Crystal  Space group  System  Theory  Remark  Result  expt.
TiFeO3  Cc, no. 9  -  r2SCAN+U  -  rms displacement at 298 K (O, a) 0.073 Å; rms displacement at 298 K (O, b) 0.075 Å; rms displacement at 298 K (O, c) 0.075 Å  -
Bi10NbTiLa6  P-31m, no. 162  +0.5% biaxial strain in the (0001) plane  GGA-PBEsol  -  volume 29 Å³ per atom  -
Mg2SSe  I-42d  -3% biaxial strain in the (001) plane  HSE06+BSE  -  refractive index at 589 nm with excitons 2.327  -
ordered Mg0.5Zn0.5Se  Cm, no. 8  -  r2SCAN+rVV10  -  energy above hull 26 meV/atom; cohesive energy 3.35 eV/atom; density 4.25 g/cm³  -
SrCa2Au2  P4/mbm  -  r²SCAN  -  energy of formation -0.7 eV per atom  -
Cs3NaPb4  Cmcm  -  r²SCAN  -  rms displacement at 298 K (Cs, a) 0.211 Å; rms displacement at 298 K (Cs, b) 0.210 Å; rms displacement at 298 K (Cs, c) 0.211 Å; rms displacement at 298 K (Na, a) 0.201 Å; rms displacement at 298 K (Na, b) 0.215 Å; rms displacement at 298 K (Na, c) 0.199 Å  -
NbGdBa2O6  I4/m, no. 87  -  r²SCAN  -  effective density of valence states at 300 K 1.1e+20 per cm³; distance to the next valence band of its spin 0.00 eV; distance to the valence top of the other spin 0.15 eV  -
Pd(001)/La2SiO5(−101) interface  -  -  r2SCAN+rVV10  this method failed a lab check: a work of adhesion's change between two substrates  work of separation 1.18 J/m²; work of adhesion (at most twice the metal's surface energy) 1.18 J/m²; contact angle 116 degrees  -
NbWSe2Te2  P3m1  -  SCAN+rVV10  -  energy of formation -0.5 eV per atom  -
trirutile CoSb2O6  -  -  vdW-DF2  -  spin moment of Co 2.49 μB  ordered moment = 3.3 μB (for Co, give or take 0.2, extrapolated to 0 K, by neutron diffraction)
BaRh3Ga2  P6/mmm  -  r²SCAN  -  resistivity at 300 K 13 μΩ cm  -
PtLi2H2  Immm, no. 71  -  r²SCAN  -  interband ε2 (0.5 eV) 31; interband ε2 (0.75 eV) 34; interband ε2 (1 eV) 33; interband ε2 (1.25 eV) 11; interband ε2 (1.5 eV) 5.5; interband ε2 (2 eV) 2.3  -
CoZnCuF6  C2/c, no. 15  -  r2SCAN+U  -  isochoric specific heat at 298 K 0.639 J/(g K)  -
AlAuPdZr  P63mc, no. 186  -  r²SCAN  -  plasma frequency 3.23 eV; rms Fermi velocity 3.26 ×10⁵ m/s; resistivity times mean free path 18.0 ×10⁻¹⁶ Ω m²; lowest plasma frequency 2.58 eV; highest plasma frequency 3.52 eV; resistivity times mean free path along best axis 16.7 ×10⁻¹⁶ Ω m²  -
MnGaBrCl4  C2/m  -  HSE  -  calculated band gap 4.4 eV  -
PbEuLi2  Fm-3m, no. 225  -  r²SCAN  -  states at Fermi level with spin-orbit coupling 0.18 per eV per atom  -